Simulation summary

Q: What does r²SCAN give for NiFe3 (space group I4/mmm, tetragonal)?
A: The energy above hull is 74 meV/atom, the cohesive energy is 4.65 eV/atom, the states at Fermi level is 0.74 per eV per atom, the unenhanced Sommerfeld coefficient is 6.92 mJ/(mol K²) and the density is 8.05 g/cm³.

Q: What does r²SCAN give for Zr3Ga2 (space group P4/mbm)?
A: The energy above hull is 0.0 meV/atom, the cohesive energy is 5.17 eV/atom, the states at Fermi level is 0.66 per eV per atom, the unenhanced Sommerfeld coefficient is 7.75 mJ/(mol K²) and the density is 6.86 g/cm³.

Task: estimate the PBEsol+DMFT result for Ta2NiCo6Si2 (space group P3m1, trigonal).
Answer: electronic heat capacity coefficient γ 24.83 mJ/(mol K²)

Q: What does r²SCAN give for NiMgYbH4 (space group P2_13, cubic)?
A: The isochoric heat capacity (50 K) is 27.3 J/(mol K), the isochoric heat capacity (100 K) is 49.0 J/(mol K), the isochoric heat capacity (200 K) is 76.3 J/(mol K), the isochoric heat capacity (298 K) is 97.3 J/(mol K), the isochoric heat capacity (600 K) is 137.2 J/(mol K) and the isochoric heat capacity (1000 K) is 157.5 J/(mol K).

Q: What does r²SCAN give for Y3Ni4Sn2Si2 (space group Immm)?
A: The energy above hull is 94 meV/atom, the cohesive energy is 4.95 eV/atom, the states at Fermi level is 0.67 per eV per atom, the unenhanced Sommerfeld coefficient is 17.5 mJ/(mol K²), the density is 6.72 g/cm³ and the formation energy with spin-orbit coupling is -0.690 eV/atom.

Task: estimate the PBEsol+DMFT result for Co4TiZr3Ge4 (space group Pm, monoclinic).
Answer: electronic heat capacity coefficient γ 27.42 mJ/(mol K²)

Task: estimate the r²SCAN+U result for MnPrO3 (space group Pnma, orthorhombic).
Answer: energy above hull 0.0 meV/atom, states at Fermi level 0.03 per eV per atom, unenhanced Sommerfeld coefficient 0.40 mJ/(mol K²), density 6.63 g/cm³ and net moment without 4f moments 4 μB per formula unit

Task: estimate the r²SCAN+U result for CrYGeO5 (space group Pbam, orthorhombic).
Answer: vibrational entropy (50 K) 4.8 J/(mol K), vibrational entropy (100 K) 24.8 J/(mol K), vibrational entropy (200 K) 79.2 J/(mol K), vibrational entropy (298 K) 130.4 J/(mol K), vibrational entropy (600 K) 246.4 J/(mol K) and vibrational entropy (1000 K) 342.4 J/(mol K)

Task: estimate the PBEsol+DMFT result for Sn2Ru (space group I4/mcm, tetragonal).
Answer: electronic heat capacity coefficient γ 5.289 mJ/(mol K²)

Task: estimate the r²SCAN result for ZnGaAsS (space group R3m).
Answer: vibrational entropy (50 K) 12.8 J/(mol K), vibrational entropy (100 K) 40.0 J/(mol K), vibrational entropy (200 K) 89.2 J/(mol K), vibrational entropy (298 K) 124.0 J/(mol K), vibrational entropy (600 K) 190.8 J/(mol K) and vibrational entropy (1000 K) 241.2 J/(mol K)

Task: estimate the r²SCAN result for GaIrNiZr (space group I-4m2, tetragonal).
Answer: energy above hull 79 meV/atom, cohesive energy 5.74 eV/atom, states at Fermi level 0.40 per eV per atom, unenhanced Sommerfeld coefficient 3.76 mJ/(mol K²), density 11.39 g/cm³ and formation energy with spin-orbit coupling -0.653 eV/atom

Task: estimate the PBEsol+DMFT result for FeOsAl4 (space group Pmc21).
Answer: electronic heat capacity coefficient γ 13.422 mJ/(mol K²)

In experiments on MoP (P-6m2), the Sommerfeld coefficient is 2.38 mJ/(mol K²) (from the heat capacity, on a single crystal).
Task: estimate the PBEsol+DMFT result for MoP (space group P-6m2, hexagonal) (+3.6% [11-20]/[0001] shear strain).
Answer: electronic heat capacity coefficient γ 1.984 mJ/(mol K²)

Task: estimate the r²SCAN result for SrMgIn (space group P4/nmm).
Answer: energy above hull 0.0 meV/atom, cohesive energy 2.40 eV/atom, states at Fermi level 0.56 per eV per atom, unenhanced Sommerfeld coefficient 3.93 mJ/(mol K²) and density 4.02 g/cm³

Q: What does r²SCAN give for Sr2Au3Ga (space group Fmmm)?
A: The energy above hull is 16 meV/atom, the cohesive energy is 3.53 eV/atom, the states at Fermi level is 0.57 per eV per atom, the unenhanced Sommerfeld coefficient is 8.10 mJ/(mol K²), the density is 9.11 g/cm³ and the formation energy with spin-orbit coupling is -0.751 eV/atom.

In experiments on GaLiTe2 (I-42d), the linear thermal expansion coefficient is 9.8 10⁻⁶/K (chalcopyrite, 303 to 563 K, variable-temperature powder XRD).
Q: What does PET-OMAD-S (machine-learned potential) give for chalcopyrite GaLiTe2?
A: The mean linear thermal expansion coefficient at 300 K is 16.65 10⁻⁶/K, the mean Grüneisen parameter at 300 K is 1.053, the heat capacity at constant pressure at 300 K is 94.40 J/(mol K) and the entropy at 298.15 K is 154.08 J/(mol K).